According to r²SCAN, Zn2SnGeN4 (I-4) has a formation energy relative to the convex hull of 15 meV per atom, an atomisation energy per atom of 3.85 eV/atom, a crystallographic density D_x of 6.35 g/cm^3 and a formation energy E_f calculated with spin–orbit coupling (SOC) of -0.195 eV/atom. At the r²SCAN level, CaO (Cmcm) shows a formation energy relative to the convex hull of 96 meV per atom, an atomisation energy per atom of 5.58 eV/atom and a crystallographic density D_x of 3.12 g/cm^3. Measurements on CaO (Fm-3m) find a cohesive energy of 5.47 eV per atom (with the zero-point motion left in, extrapolated to 0 K, from enthalpies of formation and atomisation). Measurements on CaO (cubic, Fm-3m) find a density of 3.4 g/cm³ (293 K). According to r²SCAN, Ba3WN4 (Pbca) has a formation energy relative to the convex hull of 0.0 meV per atom, an atomisation energy per atom of 5.29 eV/atom, a crystallographic density D_x of 6.24 g/cm^3 and a formation energy E_f calculated with spin–orbit coupling (SOC) of -1.134 eV/atom. According to r2SCAN+rVV10, Rb2AgVSe4 (Fddd) has a formation energy relative to the convex hull of 0.0 meV per atom, an atomisation energy per atom of 3.58 eV/atom and a crystallographic density D_x of 4.45 g/cm^3. According to r2SCAN+rVV10, Cs3LiMg2Br8 (P-3m1) has a formation energy relative to the convex hull of 51 meV per atom, an atomisation energy per atom of 3.24 eV/atom and a crystallographic density D_x of 3.69 g/cm^3. At the r2SCAN+rVV10 level, ZrSnSeS3 (Pmn21) shows a formation energy relative to the convex hull of 78 meV per atom, an atomisation energy per atom of 4.62 eV/atom, a crystallographic density D_x of 4.42 g/cm^3 and a formation energy E_f calculated with spin–orbit coupling (SOC) of -1.058 eV/atom. According to r2SCAN+rVV10, Ra2BiI (R-3m) has a formation energy relative to the convex hull of 0.0 meV per atom, an atomisation energy per atom of 3.31 eV/atom, a crystallographic density D_x of 6.51 g/cm^3 and a formation energy E_f calculated with spin–orbit coupling (SOC) of -1.462 eV/atom. According to r²SCAN, AgCrSe2 (P-3m1) has a formation energy relative to the convex hull of 15 meV per atom, an atomisation energy per atom of 3.42 eV/atom and a crystallographic density D_x of 6.65 g/cm^3. At the r2SCAN+rVV10 level, GaI3 (P21/c) shows a formation energy relative to the convex hull of 0.0 meV per atom, an atomisation energy per atom of 2.39 eV/atom, a crystallographic density D_x of 4.65 g/cm^3 and a formation energy E_f calculated with spin–orbit coupling (SOC) of -0.531 eV/atom. Experimentally, it has a density of 4.5 g/cm³ (monoclinic, 298 K) and a formation enthalpy of -239 kJ/mol (at 298 K). Experimentally, GaI3 (phase not stated) has a cohesive energy of 2.15 eV per atom (heats of formation). According to r2SCAN+rVV10, C12H16Br2N4NiO4 (P21/c) has a formation energy relative to the convex hull of 144 meV per atom, an atomisation energy per atom of 4.71 eV/atom and a crystallographic density D_x of 2.06 g/cm^3. According to r²SCAN, Bi2MnGeS6 (R3) has a formation energy relative to the convex hull of 123 meV per atom, an atomisation energy per atom of 3.38 eV/atom, a crystallographic density D_x of 5.44 g/cm^3 and a formation energy E_f calculated with spin–orbit coupling (SOC) of -0.367 eV/atom. At the r²SCAN level, Y3O3S (R-3) shows a formation energy relative to the convex hull of 28 meV per atom, an atomisation energy per atom of 6.81 eV/atom and a crystallographic density D_x of 4.75 g/cm^3. At the r²SCAN level, RuAsTe (P21/c) shows a formation energy relative to the convex hull of 136 meV per atom, an atomisation energy per atom of 4.15 eV/atom, a crystallographic density D_x of 8.44 g/cm^3 and a formation energy E_f calculated with spin–orbit coupling (SOC) of -0.333 eV/atom. When RuAsTe (P21/c) is measured, the density is 8.58 g/cm³ (arsenopyrite type, 298 K, X-ray density). According to r2SCAN+rVV10, monoclinic MnSb2S4 has a formation energy relative to the convex hull of 2 meV per atom, an atomisation energy per atom of 3.59 eV/atom, a crystallographic density D_x of 4.31 g/cm^3 and a formation energy E_f calculated with spin–orbit coupling (SOC) of -0.533 eV/atom. When MnSb2S4 (Pnma) is measured, the density is 4.512 g/cm³ (single crystal, 295 K, X-ray density, single-crystal X-ray diffraction). According to r2SCAN+rVV10, C10H8F2O2 (P1) has a formation energy relative to the convex hull of 288 meV per atom, an atomisation energy per atom of 5.05 eV/atom and a crystallographic density D_x of 1.66 g/cm^3. According to r2SCAN+rVV10, Al2SnTe (I-42d) has a formation energy relative to the convex hull of 82 meV per atom, an atomisation energy per atom of 3.50 eV/atom, a crystallographic density D_x of 4.15 g/cm^3 and a formation energy E_f calculated with spin–orbit coupling (SOC) of -0.135 eV/atom. According to r²SCAN, double perovskite Sr2CuWO6 has a formation energy relative to the convex hull of 24 meV per atom, an atomisation energy per atom of 5.76 eV/atom, a crystallographic density D_x of 6.94 g/cm^3 and a formation energy E_f calculated with spin–orbit coupling (SOC) of -2.501 eV/atom. At the r²SCAN level, PdGeTeO6 (P-31c) shows a formation energy relative to the convex hull of 30 meV per atom, an atomisation energy per atom of 4.15 eV/atom, a crystallographic density D_x of 6.50 g/cm^3 and a formation energy E_f calculated with spin–orbit coupling (SOC) of -1.113 eV/atom. At the r²SCAN level, Zn3Ga2(SeO3)6 (P21/c) shows a formation energy relative to the convex hull of 0.0 meV per atom, an atomisation energy per atom of 3.86 eV/atom and a crystallographic density D_x of 4.67 g/cm^3. At the r2SCAN+U level, HoCu3Fe4O12 (Im-3) (remark: 4f levels left out) shows a formation energy relative to the convex hull of 28 meV per atom, a crystallographic density D_x of 6.43 g/cm^3 and a total moment (4f moments not included) of 0.00 μB per formula unit. At the r2SCAN+rVV10 level, Na3Tl3SrI8 (R-3m) shows a formation energy relative to the convex hull of 23 meV per atom, an atomisation energy per atom of 2.85 eV/atom, a crystallographic density D_x of 4.98 g/cm^3 and a formation energy E_f calculated with spin–orbit coupling (SOC) of -1.204 eV/atom. According to r²SCAN, Ca3Ni2O7 (Cmc21) has a formation energy relative to the convex hull of 61 meV per atom, an atomisation energy per atom of 5.03 eV/atom and a crystallographic density D_x of 4.48 g/cm^3. According to r²SCAN, SrAsF5 (Pbcm) has a formation energy relative to the convex hull of 28 meV per atom, an atomisation energy per atom of 4.38 eV/atom and a crystallographic density D_x of 4.12 g/cm^3. At the r2SCAN+rVV10 level, Rb2PbCeS4 (P2/m) shows a formation energy relative to the convex hull of 1 meV per atom, an atomisation energy per atom of 4.22 eV/atom, a crystallographic density D_x of 4.62 g/cm^3 and a formation energy E_f calculated with spin–orbit coupling (SOC) of -1.513 eV/atom.